Simulation summary

Task: estimate the r²SCAN+rVV10 result for cubic ZnS (110) deposited on orthorhombic CsPbBr<sub>3</sub> (010).
Answer: work of separation 0.472 J/m², shortest distance across 2.57 Å and interface dipole 0.266 eV

Task: estimate the r²SCAN+rVV10 with HSE06 band edges result for F on Se's site in antifluorite Na2Se [Fm-3m].
Answer: unpaired electrons (charge +1) 0.00 and unpaired electrons (charge 0) 1

Q: What does r²SCAN give for HfNiGa2 [Cmcm]?
A: The quadrupole coupling size (Ni) is 12.3 MHz, the highest NQR line (Ni) is 6.51 MHz, the field gradient Vzz (Ga) is 4.72 ×10²¹ V/m², the field gradient's asymmetry (Ga) is 0.20, the quadrupole coupling size (Ga) is 19.5 MHz and the highest NQR line (Ga) is 9.81 MHz.

Q: What does r²SCAN give for the 121Sb Mössbauer spectrum of Y2Cu2Sb [P4/mbm]?
A: The isomer shift against InSb (Sb) is 1.50 mm/s, the quadrupole coupling (Sb) is 7.56 mm/s, the field gradient Vzz (Sb) is -17.2 ×10²¹ V/m² and the field gradient's asymmetry (Sb) is 0.00.

Task: estimate the r²SCAN result for Cu<sub>2</sub>WBa [P-3].
Answer: volume 24.4 Å³ per atom

Task: estimate the r²SCAN result for Mn2Pd9Zn [P4/mmm].
Answer: quadrupole coupling size (Zn) 0.173 MHz and highest NQR line (Zn) 0.052 MHz

Task: estimate the r²SCAN with HSE06 band edges result for a C substitutional on O in kotoite-type magnesium orthoborate (4g site at (0.25, 0.68, 0), under growth conditions most favorable to the defect) (remark: further charges may be stable).
Answer: formation energy with Fermi level at valence band top (charge +4) -3.99 eV, formation energy with Fermi level at valence band top (charge +3) -1.92 eV, formation energy with Fermi level at valence band top (charge +1) 2.31 eV, formation energy with Fermi level at valence band top (charge 0) 4.53 eV and formation energy with Fermi level at valence band top (charge -1) 7.59 eV

Q: What does r²SCAN+rVV10 shifted to the HSE06 gap give for C<sub>3</sub>H<sub>4</sub>Cl<sub>2</sub>CuN<sub>2</sub>S [P2<sub>1</sub>/c]?
A: The refractive index at 589 nm (along a) is 1.77, the refractive index at 589 nm (perpendicular to the ab plane) is 1.96 and the refractive index at 589 nm (along b) is 1.96.

Task: estimate the r²SCAN result for MoTiN<sub>2</sub> [P6<sub>3</sub>/mmc].
Answer: reflectance at 58.4 nm by TDDFT 21.8 %, reflectance at 30.4 nm by TDDFT 1.6 %, depth of absorption at 58.4 nm by TDDFT 5.1 nm and depth of absorption at 30.4 nm by TDDFT 9.5 nm

Task: estimate the r²SCAN+rVV10 result for C<sub>6</sub>H<sub>14</sub>O<sub>5</sub> [P2<sub>1</sub>].
Answer: energy above hull 156 meV/atom, cohesive energy 4.26 eV/atom and density 1.47 g/cm³

Q: What does r²SCAN give for AlGaCuNb [Pmmm]?
A: The permittivity at 633 nm (ε1) is 8.5 and the permittivity at 633 nm (ε2) is 16.

Q: What does r²SCAN give for Cu3SnBr2F6 [C2/m]?
A: The states at Fermi level with spin-orbit coupling is 0.34 per eV per atom.

As measured, unstrained C14H24N2NiO15P4 (C2/c) has a volume of 9.56 Å³/atom (293 K, diffraction).
Task: estimate the r²SCAN+rVV10 result for C<sub>14</sub>H<sub>24</sub>N<sub>2</sub>NiO<sub>15</sub>P<sub>4</sub> [C2/c] ((001) biaxial strain, ε = +2%).
Answer: volume 9.3 Å³ per atom

Q: What does r²SCAN give for monoclinic gallium(III) sulfide [Cc]?
A: The isochoric specific heat at 298 K is 0.469 J/(g K).

Q: What does r²SCAN give for BaY6Si3B6O24F2 [P3m1]?
A: The mean on site force constant (Ba) is 95 N/m, the mean on site force constant (Y) is 242 N/m, the mean on site force constant (Si) is 731 N/m, the mean on site force constant (B) is 489 N/m, the mean on site force constant (O) is 335 N/m and the mean on site force constant (F) is 83 N/m.

Task: estimate the r²SCAN+rVV10 result for SnSe<sub>2</sub> (tin diselenide) [R-3m].
Answer: net magnetic moment 0.00 μB per atom

Q: What does r²SCAN+rVV10 give for the (010) surface of CsDyZnSe3 [Cmcm] (ending in Cs over 2 Se)?
A: The outer atoms move out from slab middle (Cs) is -0.34 Å.

Q: What does r²SCAN give for Ti4MoN4 [I4/m]?
A: The elastic constant (C16) is 27.1 GPa.

Q: What does r²SCAN give for InCoY<sub>3</sub> [P-1]?
A: The elastic constant (C11) is 89.9 GPa, the elastic constant (C12) is 30.8 GPa, the elastic constant (C13) is 39.7 GPa, the elastic constant (C22) is 89.6 GPa, the elastic constant (C23) is 36.4 GPa and the elastic constant (C33) is 101 GPa.

Task: estimate the r²SCAN+rVV10 result for C<sub>23</sub>H<sub>24</sub>Cl<sub>2</sub>CoN<sub>5</sub>O<sub>2</sub>P [P1].
Answer: hole mass (along b) 29 m_e

Task: estimate the r²SCAN+rVV10 shifted to the HSE06 gap result for Ca<sub>2</sub>O<sub>2</sub>Cl<sub>2</sub> [C2/m].
Answer: refractive index at long wavelengths 1.69, electronic permittivity 2.84, refractive index at 589 nm 1.70, birefringence at long wavelengths 0.110, birefringence at 589 nm 0.114 and Abbe number 56

Q: What does r²SCAN give for the (11-20) face of Nb<sub>7</sub>TaLi<sub>8</sub>O<sub>24</sub> [R3] (terminated by a half-occupied layer of O, with a half-occupied layer of O and 2 O beneath, from the bulk band edges)?
A: The surface electron affinity is 4.46 eV.

Task: estimate the r²SCAN+rVV10 result for ScMgRbCl<sub>6</sub> [P-31c].
Answer: field gradient Vzz (Cl) -4.94 ×10²¹ V/m², field gradient's asymmetry (Cl) 0.58, quadrupole coupling size (Cl) 9.77 MHz and highest NQR line (Cl) 5.15 MHz

As measured, MnRb2Se2 (Ibam) has a volume of 33.13 Å³/atom (diffraction).
Q: What does r²SCAN+rVV10 give for MnRb<sub>2</sub>Se<sub>2</sub> [Ibam]?
A: The volume is 32.2 Å³ per atom.

Q: What does vdW-DF-cx give for GdSI [Pmmn]?
A: The largest atomic moment is 6.88 μB, the magnetisation is 0.00 T and the lead of parallel spins over the best other order is -6 meV per magnetic atom.

Task: estimate the PBEsol result for a neutral vacant Pt site (site 2 of 3) in Pt<sub>8</sub>Sc<sub>2</sub>As [P4/mmm] (simulation box of 33 atoms).
Answer: density of states within about 0.4 eV of the Fermi level 0.382 states/eV per atom

Q: What does HSE06 give for Ta4Mo [P-1]?
A: The density of states within about 0.4 eV of the Fermi level is 0.754 states/eV per atom.

Task: estimate the r²SCAN result for Sr3Sc2O5Te [P4/mmm] (remark: has imaginary modes).
Answer: most imaginary phonon frequency -69 cm-1, highest phonon frequency 820 cm-1 and highest longitudinal phonon frequency at gamma 819 cm-1

Task: estimate the r²SCAN result for Zn<sub>4</sub>Si<sub>10</sub>O<sub>23</sub>F<sub>2</sub> [P2<sub>1</sub>2<sub>1</sub>2].
Answer: formation energy -2.75 eV per atom

Q: What does r²SCAN give for the (10-11) face of Zn<sub>15</sub>Rh<sub>2</sub>La<sub>2</sub> [R-3m]?
A: The work function is 3.65 eV.

Task: estimate the r²SCAN+rVV10 result for NaOH·4H2O [C2].
Answer: energy above hull 0.0 meV/atom, cohesive energy 3.60 eV/atom and density 1.46 g/cm³

Q: What does r²SCAN give for CaSrGe<sub>2</sub>N<sub>4</sub> [I-4]?
A: The highest polar longitudinal frequency is 809 cm-1.